PBEsol gives rhombohedral Sc₂AsSe (space group R-3m) a direction-averaged resistivity scaling figure of merit (ρ0λ) of 14.31 10⁻¹⁶ Ω m², a basal-plane ρλ of 13.46 10⁻¹⁶ Ω m², a ρλ product along [001] of 16.39 10⁻¹⁶ Ω m², a Hill-averaged Poisson ratio of 0.238, a vL (polycrystal) of 5.691 km/s and an isotropic aggregate VS of 3.337 km/s.
r²SCAN predicts that tetragonal Al₅MnHf (space group P4/mmm) has a 450 nm reflectance of 50 %, a 550 nm reflectance of 54 %, a 633 nm reflectance of 58 % and a 650 nm reflectance of 59 %.
PBEsol predicts that orthorhombic B₂NP (space group Pmn2₁) has an isotropic aggregate VS of 7.964 km/s and a ΘD (elastic) of 1274 K.
r²SCAN+rVV10 with HSE06 band edges predicts that an Ag₂SO₄ (011)/NaTmS₂ (10-14) heterostructure (remark: 4f levels left out) has a valence-band offset (Ag₂SO₄ minus NaTmS₂) of -0.66 eV and a conduction-band offset (Ag₂SO₄ minus NaTmS₂) of -0.66 eV.
r²SCAN predicts that tetragonal In₂ZnHf (space group P4/mmm) has a C11 of 167 GPa, a C12 of 55.9 GPa, a C13 of 62.2 GPa, a C33 of 171 GPa, a C44 of 52.6 GPa and a C66 of 53.9 GPa.
r²SCAN predicts that tetragonal Ga₄NbMg₂ (space group I4/mmm) has a 4d orbital population per Nb atom (occupied states) of 4.8, a mean energy of the filled niobium 4d states measured from the Fermi level of -2.49 eV, a 4s orbital population per Ga atom (occupied states) of 1.2, a mean energy of the filled gallium 4s states measured from the Fermi level of -6.81 eV, a 4p orbital population per Ga atom (occupied states) of 2.4 and a mean energy of the filled gallium 4p states measured from the Fermi level of -3.46 eV.
PBEsol predicts that the point defect Bi_Sb (next to 2 Nb and 8 Ti) in monoclinic CrNb₂Ti₈Sb₅ (space group C2) (1 out of 10) has a near-Fermi-level density of states (DOS, window half-width ≈ 0.4 eV) of 0.890 states/eV per atom.
MS2 gives L12 Rh₃Ta (space group Pm-3m) an atomic volume of 14.2 Å3/atom. As measured, it has a volume of 14.38 Å³/atom (diffraction).
r²SCAN predicts that the 121Sb Mössbauer spectrum of Pd2PtSb4 (space group C2/m) has a mean isomer shift δ with respect to InSb of -1.00 mm/s.
LDA gives cubic NbFeF₆ (space group Fm-3m) (spin-unpolarized) a near-Fermi-level density of states (DOS, window half-width ≈ 0.4 eV) of 1.288 states/eV per atom and an energy relative to the ferromagnetically initialized state of 1214 meV per Fe atom.
N12 gives orthorhombic InAlRhIrFe₂Hf₂ (space group I2₁2₁2₁) an atomic volume of 14.9 Å3/atom.
HSE06 predicts that orthorhombic PuCuNaS₃ (space group Cmcm) has a theoretical band gap of 1.18 eV.
HSE06 gives MnPtGeO6 (space group P-31c) a theoretical minimum direct energy gap of 1.29 eV and a bandgap calculated with spin–orbit coupling (SOC) of 1.24 eV.
r²SCAN gives monoclinic PdAgF₃ (space group P2₁/m) an average atomic basin volume of silver from Bader analysis of 18.1 Å^3, an average atomic basin volume of palladium from Bader analysis of 15.2 Å^3 and an average atomic basin volume of fluorine from Bader analysis of 12.4 Å^3.
r²SCAN predicts that B2 InPd has a unit cell dimension a of 3.272 angstrom, a theoretical density of 10.49 g/cm³, a mean distance to the closest neighbouring atom of 2.833 angstrom and an average distance d_avg from Pd to the 8 nearest atoms of 2.833 angstrom. Measurements on it find a = 3.25 Å (B2).
r²SCAN gives Ca2Mg2CuP3 (space group P63/mmc) a mean energy of the longitudinal polar phonons of 39 meV.
r²SCAN+rVV10 gives FrTl5I6 (space group C2/m) a ⟨q_Bader⟩(Fr) of 0.81 e, a ⟨q_Bader⟩(Tl) of 0.59 e and a ⟨q_Bader⟩(I) of -0.63 e.
SCAN predicts that the point defect Pd_Na in rhombohedral Pb₂AlNaO₆ (space group R3) (1 out of 4) (remark: doubtful: the moment doesn't fit the electron count, so bands are partly filled on this k-mesh) has a theoretical maximum gap around the Fermi energy of 0.589 eV and a theoretical occupied-unoccupied gap of 0.000 eV.
r²SCAN predicts that cubic InPdNiHf (space group F-43m) has a 5d orbital population per Hf atom (occupied states) of 3.0, a mean energy of the filled hafnium 5d states measured from the Fermi level of -2.85 eV, a 3d orbital population per Ni atom (occupied states) of 8.9, a mean energy of the filled nickel 3d states measured from the Fermi level of -1.86 eV, a 4d orbital population per Pd atom (occupied states) of 9.2 and a mean energy of the filled palladium 4d states measured from the Fermi level of -3.93 eV.
r²SCAN with HSE06 band edges gives the ScGe–AlN (10-10) interface (remark: this method failed its lab check) an electron Schottky barrier of 2.35 eV and a hole Schottky barrier of 3.26 eV.
r²SCAN gives orthorhombic Cu₂YCaSi₄ (space group Amm2) an average atomic basin volume of calcium from Bader analysis of 13.0 Å^3, an average atomic basin volume of yttrium from Bader analysis of 15.3 Å^3, an average atomic basin volume of copper from Bader analysis of 15.2 Å^3 and an average atomic basin volume of silicon from Bader analysis of 19.5 Å^3.
r²SCAN+rVV10 predicts that trigonal SnTe₂ (space group P-3m1) has a principal component of the electric field gradient at the tin site of 0.90 ×10²¹ V/m², an EFG asymmetry parameter η at the Sn site of 0.00, a principal component of the electric field gradient at the tellurium site of -3.00 ×10²¹ V/m² and an EFG asymmetry parameter η at the Te site of 0.00.
r²SCAN gives the hexagonal ZrN(10-12) surface (space group P6₃/mmc) a surface energy per unit area of 2.07 J/m².
PBEsol predicts that rhombohedral IrCo₃TaTi (space group R3m) has a net spin moment of 0.18 Bohr magnetons per atom.